First-principles data

[DFT-r2SCAN] zinc-blende ZnS (F-43m), (100) surface, ending in half a plane of Zn over S, from the bulk band edges: valence band maximum below the vacuum level = 5.8 eV [expt.: ZnS (F-43m): surface ionisation energy 7.5 eV ((110) face, photoemission)]
[DFT-HSE06] Cu0.5Ag0.5GaSe2 (I-42d), random substitutional alloy: theoretical SOC-corrected band gap = 1.28 eV, theoretical E_g bowing factor = 0.28 eV